Crystal	Symmetry	Case	experimental value	Theory	Remark	Result
AuRu(PO4)2	P-1	-	-	r²SCAN and HSE06	-	strongest infrared line 965 cm-1; strongest infrared line's intensity 5062 km/mol; total infrared intensity 14582 km/mol; highest polar longitudinal frequency 1186 cm-1
ScFe2Si2	Pbcm	-	-	r2SCAN	-	distance to the next valence band of its spin 0.00 eV
trigonal Sb2Te(0001) with a cubic Ca(111) overlayer	-	-	-	r²SCAN+rVV10	-	work of separation 3.97 J/m²; shortest distance across 2.96 Å; contact potential -1.16 eV
C18H15Cl2NO3	P-1	-	-	r²SCAN+rVV10 shifted to the HSE06 gap	-	refractive index at 589 nm (at 38° from c) 1.68; refractive index at 589 nm (at 30° from b) 1.81; refractive index at 589 nm (at 44° from a) 2.01
thallium scandium sulfide (TlScS2)	P63/mmc	-	band gap = 1.51 eV (optical)	G0W0 with spin-orbit coupling	-	calculated band gap 1.6 eV
thallium calcium mercury fluoride (Tl2CaHgF6)	P-1	-	-	r2SCAN	-	nearest neighbours (Ca–F) 2.24 Å; nearest neighbours (Hg–F) 2.27 Å; nearest neighbours (Tl–F) 2.78 Å
orthorhombic InSbS3(001) with a trigonal Rb2PtC2(10-10) overlayer	-	-	-	r²SCAN+rVV10	-	work of separation 0.28 J/m²; shortest distance across 3.33 Å; interface dipole -2.12 eV
hexagonal LaBr3	P63/m	(0001) surface, 15.6 Å film	bulk LaBr3 (P63/m): optical gap = 5.4 eV (10 K, synchrotron luminescence excitation spectra)	sX-LDA	-	calculated band gap 4.2 eV
Ba2Ga2SiO7	P21	electrons as charge carriers	-	HSE06 with spin–orbit coupling	-	Seebeck coefficient at 600 K (doping 1e+18 per cm³) -469 μV/K; Seebeck coefficient at 600 K (doping 1e+19 per cm³) -274 μV/K; Seebeck coefficient at 600 K (doping 1e+20 per cm³) -107 μV/K
TiNi	P31m	-	-	PBEsol	the magnetic order is undecided	largest atomic moment 0.16 μB; magnetisation 0.00 T; size of the spin polarisation at Fermi level 0.00 %; lead of parallel spins over the best other order -2 meV per magnetic atom
LuPo	Fm-3m	-	-	r²SCAN+rVV10	-	absorption of a small sphere in water (400 to 700 nm) 28 μm²/μm³; absorption of a small sphere in water (700 to 1350 nm) 11 μm²/μm³
BaGeTeO6	P-6c2	-	-	r2SCAN	-	mean longitudinal polar phonon 55 meV
cesium calcium tin fluoride (Cs3CaSn2F9)	P-3m1	-	-	r2SCAN	-	calculated least direct gap with spin-orbit coupling 3.34 eV
CsRb2Sb2Cl9	P-3m1	-	-	r²SCAN+rVV10	-	distance to the next valence band 2.05 eV
GeTiS2Se2	P3m1	-	-	r²SCAN-L	-	density of states within about 0.4 eV of the Fermi level 0.229 states/eV per atom
nickel platinum selenide (NiPtSe4)	P2/m	-	-	r²SCAN+rVV10	-	states at Fermi level with spin-orbit coupling 0.32 per eV per atom
U-Ir-Be compound U4Ir7Be6	Im-3m	-	-	r2SCAN	-	shear modulus 58 GPa; Young's modulus 155 GPa
Na3BP2	P21/c	Gd replacing Na, 4e site at (0.24, 0.07, 0.98), most favorable growth conditions for the defect	-	r²SCAN with HSE06 band edges	-	formation energy with Fermi level at valence band top (charge +1) 0.97 eV; formation energy with Fermi level at valence band top (charge 0) 2.67 eV; formation energy with Fermi level at valence band top (charge -1) 4.95 eV; formation energy with Fermi level at valence band top (charge -2) 7.60 eV
B-Ta2O5	-	Ta self-interstitial, growth conditions most conducive to defect formation	-	r²SCAN with HSE06 band edges	further charges may be stable	formation energy with Fermi level in mid gap -4.91 eV
zinc-blende AlAs	-	-	formation enthalpy = -116.3 kJ/mol (cubic, 298 K)	BEEF-vdW	-	formation energy -0.5 eV/atom
Pr14C14Cl9	Pc	-	-	r2SCAN	-	mean Bader charge (Pr) 1.72 e; mean Bader charge (C) -1.18 e; mean Bader charge (Cl) -0.84 e
Y-Pd-Ga-Al compound Y2Pd3GaAl4	P-4m2	-	-	r2SCAN	-	states at the Fermi level per eV per atom of its element (Y 4d) 0.97; states at the Fermi level per eV per atom of its element (Pd 4d) 0.23; states at the Fermi level per eV per atom of its element (Ga 4s) 0.022; states at the Fermi level per eV per atom of its element (Ga 4p) 0.24; states at the Fermi level per eV per atom of its element (Al 3p) 0.53
Ta4ON	I-4m2	-	-	AM05	-	density of states within about 0.2 eV of the Fermi level 0.428 states/eV per atom
ScAlO3 perovskite	Pnma	Al self-interstitial, growth conditions most conducive to defect formation	-	r²SCAN with HSE06 band edges	further charges may be stable	formation energy with Fermi level at valence band top (charge +3) -6.65 eV; formation energy with Fermi level at valence band top (charge +2) -1.93 eV; formation energy with Fermi level at valence band top (charge +1) 3.71 eV
Sr-Pd-In compound Sr2Pd3In2	C2/m	-	-	r2SCAN	-	colour CIELAB (L*) 77; colour CIELAB (a*) 4; colour CIELAB (b*) 2; colour CIELAB (C*) 5
Al4SiO8	C2/m	O self-interstitial, growth conditions most conducive to defect formation	-	r²SCAN with HSE06 band edges	-	formation energy with Fermi level in mid gap 1.71 eV
NaBSe2	I-42d	-	-	PBEsol	-	static dielectric constant 10
MnTa2O6	P-31m	-	-	r²SCAN+U	-	sizes of spin moments (with spin-orbit coupling, Mn) 4.34 μB
Co-Ni-Ga compound Co2NiGa	P4/mmm	with the lattice vectors of Pt2NiGa	-	r2SCAN	-	elastic constant C12 28.29 GPa; elastic constant C13 55.44 GPa; elastic constant C33 99.30 GPa; elastic constant C44 63.65 GPa; largest spin moment on one atom 1.853 μB; Poisson's ratio (Hill average) 0.234
Zr-Ti-Rh compound ZrTiRh2	Cmcm	-	-	r2SCAN	-	bulk modulus 184 GPa
scandium indium sulfide (ScInS3)	P21/m	temperature: 300 K	-	r²SCAN+rVV10	-	median speed (heat carriers along the best direction) 1.8 km/s; median lifetime (heat carriers along the best direction) 5.4 ps
Ba2SbS3	Immm	-	-	r²SCAN+rVV10	-	colour CIELAB (L*) 56; colour CIELAB (a*) 3; colour CIELAB (b*) 10; colour CIELAB (C*) 10